Calculated properties

| Formula | Symmetry | Case | Method | Remark | Result | observed |
|---|---|---|---|---|---|---|
| TiNbAs | Pmmn | - | r²SCAN | - | bulk resistivity times mean free path along the axis where the product is largest 22.5 ×10⁻¹⁶ Ω m² | - |
| Ca₂IrPdAl₄ | Amm2 | - | r²SCAN | - | R(450 nm) 41 %; R(550 nm) 48 %; R(633 nm) 61 %; R(650 nm) 63 % | - |
| YAmN₂ | R3̄m | - | r²SCAN | - | real part ε_1 of the complex permittivity for 633 nm light 4.7; ε_2 at 633 nm 5.2 | - |
| TmCo₂Ge₂ | I4/mmm | - | PBEsol | - | electrical resistivity of a square nanowire 8 nm wide at room temperature 20.5 μΩ-cm | - |
| CsSbSe2 | P21/c | - | HSE06 | - | formation energy per atom -0.78 eV atom⁻¹ | - |
| Na5Pr4Ge4O16F | I-4 | - | r²SCAN | 4f levels left out | E_above_hull 3 meV atom⁻¹; mass density 4.92 g/cm^3 | - |
| Rb₃Tl₂PuO₆ | C2/m | - | r²SCAN | - | absolute local spin moment on Pu including SOC 1.06 μB; total spin moment M_spin with spin–orbit coupling (SOC) 0.96 μB per formula unit | - |
| RbCeTeS | R3m | - | r²SCAN+rVV10 | - | m*_DOS (electrons) 20 m0; electron effective density of states (Nc) at room temperature 2.3e+21 cm⁻³; energy of the next same-spin conduction band above the lowest conduction band 0.00 eV; m*_DOS,h 26 m0; effective DOS N_v (T = 300 K) 3.4e+21 cm⁻³; energy offset ΔE to the next same-spin valence band 0.93 eV | - |
| AlB2-type holmium diboride | - | - | r²SCANh | - | volume 11.8 Å3/atom | volume 11.85 Å³/atom (diffraction) |
| LuTaS₄ | C2/c | - | r²SCAN | without LO-TO splitting | top zone-centre optical mode 440 1/cm | - |
| MoCu₂ | I4/mmm | - | vdW-DF-C09 | - | lowest Γ-point phonon frequency excluding acoustic modes (imaginary reported as negative) 162.2 1/cm | - |
| Er₃BeCrS₇ | P6₃ | at 300 K | r²SCAN | - | lattice thermal conductivity along the a axis within a single 100 nm grain 0.90 W/(m·K); intragrain lattice thermal conductivity along b for a grain size of 100 nm 0.90 W/(m·K); κ_L ∥ c (within one 100 nm grain) 2.0 W/(m·K) | - |
| In₅Se₅Cl | P2₁/m | - | r²SCAN+rVV10 | - | stiffness matrix element C46 -1.7 GPa | - |
| NH₄In(HPO₃)₂ | P6₃mc | p-type conduction | r²SCAN + spin-orbit coupling | - | thermoelectric power at room temperature and a carrier density of 1e+18 cm⁻³ 643 uV/K; thermoelectric power at room temperature and a carrier density of 1e+19 cm⁻³ 445 uV/K; thermoelectric power at room temperature and a carrier density of 1e+20 cm⁻³ 247 uV/K; thermoelectric power at room temperature and a carrier density of 1e+21 cm⁻³ 65 uV/K | - |
| Ti₅Ru₆As | Immm | - | r²SCAN | - | R(450 nm) 60 %; R(550 nm) 57 %; R(633 nm) 57 %; R(650 nm) 58 % | - |
| Pd₂B | Pnnm | +2% uniaxial strain along [001], other dimensions held | PET-OMat-S (machine-learned potential) | - | lowest Γ-point phonon frequency excluding acoustic modes (imaginary reported as negative) 65.27 1/cm | - |